Simulation summary

Compound, Symmetry, System, Theory, Theoretical energy gap [eV], expt.
monoclinic Na2PaS3, #12, -, HSE06, 2.2, -
K3Bi2NpS6, C2/m, -, HSE06, 2.1, -
tetragonal SrTiO3, I4/mcm, -, HSE06, 3.4, "band gap = 3.26 eV (perovskite, single crystal, 3 K, optical absorption)"
hexagonal Mg2V3O8, #186, -, HSE06, 2.5, -
AlSc4Zr, P4/mmm, -, r²SCAN, 0.0, -
cubic Rb2PbNiF6, #225, -, r2SCAN+U, 4.5, -
tetragonal TiNi6As, #123, -, HSE06, 0.0, -
orthorhombic K2Mg3H8, #65, -, r2SCANh, 4.1, -
orthorhombic Mg14CoVO16, #47, -, HSE06, 2.5, -
rhombohedral Be3CdS3Se, #160, -, GGA-PBEsol, 0.8, -
triclinic MnCl3F4, #2, -, HSE06, 0.0, -
LiBaMgAlGeN4, I-4, -, DD-r2SCANH with spin-orbit coupling, 4.2, -
La3Al5O12 garnet, -, -, HSE06, 5.2, -
monoclinic Ba2LaFeO5, #14, -, r2SCAN+U, 3.3, -
inverse spinel NiFe2O4, Imma, on the r2SCAN+U structure, G₀W₀@r2SCAN with spin-orbit coupling, 1.9, -
monoclinic La6SbTe3S2, #12, -, BEEF-vdW, 0.0, -